Calculated properties

Formula	Symmetry	Case	Functional	Remark	Result	expt.
tetragonal Ba₂SrNAs	P4/mmm, tetragonal	-	r²SCAN	-	E_form -0.97 eV/atom	-
orthorhombic SrCu₂SiSe₄	I222, orthorhombic	-	r²SCAN + spin-orbit coupling	The undoped crystal's own electrons and holes change the coefficient by 10 μV/K or more up to 10¹⁸ per cm³ at 900 K, and the second set's often at heavier doping and lower temperature too. Those values hang on the gap, and on giving electrons and holes the same relaxation time. r2SCAN usually makes a gap too narrow. HSE06 gives these bands a gap of 1.31 eV	σc/τ (undoped, 300 K) 3e-06 ×10¹⁸ per Ω m s; σc/τ (undoped, 600 K) 0.0049 ×10¹⁸ per Ω m s; σc/τ (undoped, 900 K) 0.071 ×10¹⁸ per Ω m s	-
monoclinic C₁₀H₁₇O₂PS	C2, monoclinic	-	HSE06	-	computed direct band gap 6.06 eV; computed band gap including spin-orbit coupling 6.04 eV	-
monoclinic LiTlTmCl₅	C2/c, monoclinic	-	r²SCAN+rVV10	-	E_form -2.18 eV/atom	-
TbOsGa3	Pm-3m	(100) surface, ending in 4 Ga over TbOs2 and, on the other side, ending in Tb2OsGa over 4 Ga	r²SCAN	-	mean surface energy γ 1.58 J/m^2; mean tensile surface stress τ (in-plane average) 1.4 N/m	-
rhombohedral MgZnC₂N₄	R3̄m, rhombohedral	(2+2) SL	HSE06	doubtful	orientationally averaged effective hole mass (harmonic average) 1.698 mₑ	-
amorphous Ge₁₆Se₇₅S₉	-	-	r²SCAN+rVV10	a learned potential made the glass	optical dielectric constant 6.31; static dielectric constant 7.70	-
orthorhombic CrNiRuRh	Pmmm, orthorhombic	-	r²SCAN	-	second-order elastic constant C11 271 GPa; second-order elastic constant C12 137 GPa; second-order elastic constant C13 142 GPa; second-order elastic constant C22 300 GPa; second-order elastic constant C23 155 GPa; second-order elastic constant C33 339 GPa	-
MnGeCl4	C2/m	sheet, 2 layers	HSE06	-	computed VBM–CBM gap 4.02 eV	-
La3Rh4Sb4	Immm	-	r²SCAN	-	real permittivity ε′ at 633 nm 4.1; Im(ε) at 633 nm 19	-
orthorhombic Ag₂CuPS₄	Fmm2, orthorhombic	-	WC	doubtful: it includes the strain energy of another functional's geometry	total energy with respect to the I4̄-ordered phase 35.11 meV per atom	-
XeF₃ (010) on top of TiO₂ (110) [P4₂/mnm]	-	-	r²SCAN+rVV10	-	W_sep 0.747 J/m^2; d_min (film–substrate) 1.88 angstrom; interfacial dipole energy 0.311 eV	-
orthorhombic C₁₀H₁₀Br₂CdN₂	Pnnm, orthorhombic	-	HSE06	-	computed direct band gap 4.41 eV; computed band gap including spin-orbit coupling 3.96 eV	-
monoclinic Ba₂SnGeN	P2₁/m, monoclinic	-	r²SCAN+rVV10	-	plasma energy ħω_p 2.28 eV; root-mean-square Fermi velocity 4.42 ×10⁵ m/s; product of resistivity and mean free path 42.9 ×10⁻¹⁶ Ω m²; lowest free-carrier plasma energy 0.91 eV; largest principal value of ωp 3.55 eV; resistivity × MFP along the best axis 17.8 ×10⁻¹⁶ Ω m²	-
orthorhombic Ca₃LaAu₂	Pmc2₁, orthorhombic	-	r²SCAN	-	B0 34 GPa	-
amorphous Sn63Ga22Zn15 oxide	-	-	r²SCAN+rVV10	a learned potential made the glass	harmonic specific heat at 500 K 0.477 J/g·K; harmonic specific heat at 600 K 0.493 J/g·K	-
tetragonal MnSb₂ (manganese diantimonide)	I4/mcm, tetragonal	-	r²SCAN	-	maximum local magnetic moment 3.89 Bohr magnetons; μ_0M_s 0.00 T; unsigned degree of spin polarisation at EF 0.00 %; ferromagnetic stabilization energy relative to the lowest competing magnetic order -63 meV per magnetic atom	MnSb2 (Pnnm): ordered moment 2.7 μB (for Mn, 4 K, powder neutron diffraction)
Ag2Br6Cl	C2/c	-	r²SCAN+rVV10	-	smallest bromine–bromine separation d_min 2.36 angstrom; distance between the nearest silver and chlorine atoms 2.59 angstrom; distance between the nearest silver and bromine atoms 2.64 angstrom	-
10H-carborundum	P3m1, trigonal	vacant C site (Va_C), at (0, 0, 0.48), Wyckoff 1a	r²SCAN with HSE06 band edges	-	(-1/-2) CTL below the CBM 0.03 eV	-
orthorhombic GdOs₂B₂	Fddd, orthorhombic	-	r²SCAN	-	Gd 5d orbital occupancy per atom 1.9; normalized first moment of the occupied Gd 5d projected density of states about EF -2.89 eV; Gd 4f orbital occupancy per atom 7.1; normalized first moment of the occupied Gd 4f projected density of states about EF -4.94 eV; Os 5d orbital occupancy per atom 6.9; normalized first moment of the occupied Os 5d projected density of states about EF -3.00 eV	-
hexagonal GdCo₃B₂	P6/mmm, hexagonal	-	r²SCAN	-	absolute value of eQV_zz/h at the cobalt nucleus 36.2 MHz; max. NQR freq. (Co) 7.06 MHz; EFG Vzz (B) -0.17 ×10²¹ V/m²; quadrupole asymmetry parameter for boron 0.19; absolute value of eQV_zz/h at the boron nucleus 0.168 MHz; max. NQR freq. (B) 0.084 MHz	-
tetragonal SrPdAl₃	I4mm, tetragonal	-	LAK	-	computed VBM–CBM gap 0.00 eV	-
triclinic C₅H₁₀Cl₂CuN₄	P1̄, triclinic	-	r²SCAN+rVV10	-	shear modulus G 6.1 GPa; modulus of elasticity in tension 16.0 GPa; Poisson's ratio 0.30; density 1.84 g/cm^3; modulus of hydrostatic compression 13.0 GPa; AU 1.5	-
tetragonal Cu₂ZnF₈	P4/mcc, tetragonal	-	HSE06	-	computed VBM–CBM gap 3.50 eV	-